{"formula": "Mg4ZnSe5", "sg": "R3m", "case": "Pr on Zn's site", "xc": "r2SCAN+rVV10 with HSE06 band edges", "remark": "further charges may be stable; 4f levels left out", "(+/0) donor level above the valence band [eV]": 2.94, "donor ionization energy (+/0) [eV]": 0.11}
{"formula": "Am3Bi", "sg": "P63/mmc", "xc": "r2SCAN+rVV10", "interband ε2 at 0.5 eV": 34, "interband ε2 at 0.75 eV": 29, "interband ε2 at 1 eV": 28, "interband ε2 at 1.25 eV": 21, "interband ε2 at 1.5 eV": 23, "interband ε2 at 2 eV": 17}
{"formula": "wurtzite-stannite CZGS", "sg": "Pmn21", "case": "p-type carriers", "xc": "r2SCAN + SOC", "remark": "The undoped crystal's own electrons and holes change the coefficient by 10 μV/K or more up to 10¹⁸ per cm³ at 900 K, and the second set's often at heavier doping and lower temperature too. Those values hang on the gap, and on giving electrons and holes the same relaxation time. r2SCAN usually makes a gap too narrow. HSE06 gives these bands a gap of 1.77 eV", "(S²σ/τ)_max at room temperature subject to abs(S) ≥ 100 μV/K [×10¹⁰ W/(m K² s)]": 5.1}
{"formula": "film of Na(110) (Im-3m) on KErTe2(0001) (R-3m), lattice match 2", "xc": "r2SCAN+rVV10", "remark": "this method failed a lab check: work of separation", "work of separation per unit area [J/m²]": 0.275}
{"formula": "Ca3Au", "sg": "Pnma", "case": "(001) facet, terminated by 2 Ca, with Ca beneath", "xc": "r2SCAN meta-GGA", "change in distance of the outermost Ca atoms from the slab midplane on relaxation [Å]": -0.04}
{"formula": "film of SiO2(100) (P41212) on InP(110) (F-43m)", "xc": "r2SCAN+rVV10", "smallest cross-interface atomic separation [Å]": 1.67}
{"formula": "Mg14SnSi", "sg": "P-6m2", "xc": "r2SCAN meta-GGA", "CIELAB lightness": 94, "redness (a*)": 0.00, "CIELAB b*": 0.00, "CIELAB chroma C*": 0.00}
{"formula": "BaY4S6", "sg": "Cmcm", "xc": "r2SCAN meta-GGA", "cell volume per atom [A^3/atom]": 24.1}
{"formula": "Cs2NbF7", "sg": "C2/c", "xc": "HSE06 hybrid DFT", "calculated Eg^dir [eV]": 6.72, "calculated electronic band gap Eg with SOC included [eV]": 6.71}
{"formula": "potassium octafluorotantalate(V) (K3TaF8)", "sg": "P63mc", "case": "F 1s core-level photoemission, reference: LiF, in space group 225", "xc": "r2SCAN meta-GGA", "core-level shift [eV]": 1.61, "core-level shift excluding final-state screening [eV]": 2.35, "final-state relaxation component of ΔBE [eV]": -0.74}
{"formula": "Ni3Mo2Al", "sg": "P4/mmm", "xc": "GGA-PBEsol", "cell volume per atom [A^3/atom]": 12.4}
{"formula": "Sc3CoSn", "sg": "P63/mmc", "xc": "r2SCAN meta-GGA", "remark": "metallic, and in good metals electrons carry most of the heat", "bulk-to-shear modulus ratio": 1.54, "longitudinal elastic wave velocity (vl) [km/s]": 5.16, "transverse acoustic velocity [km/s]": 3.05, "average sound velocity [km/s]": 3.37, "Debye temperature [K]": 365, "κL,min [W/m-K]": 0.83}
{"formula": "PaIrPd2", "sg": "P4/mmm", "xc": "r2SCAN meta-GGA", "Pa–Ir nearest-neighbor distance [Å]": 2.84, "shortest Pd–Pd bond length [Å]": 2.84}
{"formula": "Ti4CBi2", "sg": "I4/mmm", "xc": "r2SCAN meta-GGA", "Ti–C nearest-neighbor distance [Å]": 2.07, "Ti–Bi nearest-neighbor distance [Å]": 2.99}
{"formula": "ZrAuZn3", "sg": "P21/m", "xc": "r2SCAN meta-GGA", "E_f [eV per atom]": -0.32}
{"formula": "BT2 (BaTi2O5)", "sg": "C2/m", "xc": "r2SCAN meta-GGA", "band-gap shift per unit pressure [meV/GPa]": 2.8, "calculated dE_g/d ln V [eV]": -0.37, "calculated derivative of the smallest direct gap with respect to ln V [eV]": -0.64, "inverse volume compressibility [GPa]": 133}
{"formula": "AgZn2AlTe4", "sg": "I-42m", "xc": "r2SCAN+rVV10", "percent change in lattice parameter a per 1% change in volume": 0.34, "linear strain along c (%) per 1% increase in volume": 0.32}
{"formula": "UAsSe", "sg": "P4/nmm", "xc": "r2SCAN meta-GGA", "magnetization M [μB/atom]": 0.89, "measured": "saturation moment per atom = 0.43 μB (4.2 K, spontaneous moment from easy-axis magnetisation)"}
{"formula": "Cu3Hg2Ga3Ge4Te16", "sg": "P-4", "xc": "HSE06 hybrid DFT", "E_f [eV per atom]": -0.23}
{"formula": "KMg3AlSi3O10(OH)2", "sg": "P1", "xc": "r2SCAN meta-GGA", "E_f [eV per atom]": -2.81, "measured": "KMg3AlSi3O10(OH)2 (phlogopite, C2/m): formation enthalpy = -6256.8 kJ/mol (298.15 K)"}
{"formula": "W5Mo4", "sg": "I4/mmm", "xc": "EAM (force field)", "remark": "without LO-TO splitting", "top zone-centre optical mode [cm^-1]": 252}
{"formula": "C19H11BrN2O3", "sg": "P-1", "xc": "r2SCAN+rVV10", "effective electron mass along a direction 8° from [010] [m0]": 4.8, "electron effective mass along a direction 6° from the reciprocal axis c* [m0]": 18, "me* at 15° from a [m0]": 45}
{"formula": "Ag2RbPS4", "sg": "I-42m", "xc": "SOGGA", "remark": "without LO-TO splitting", "top zone-centre optical mode [cm^-1]": 522}
{"formula": "6H-BaTcO3", "sg": "P63/mmc", "case": "at 300 K", "xc": "r2SCAN meta-GGA", "cubic-to-harmonic force ratio in percent at classical thermal displacements": 16, "% of heat-carrying phonon scattering from 4ph processes": 5, "off-diagonal contribution to lattice thermal conductivity in percent": 7}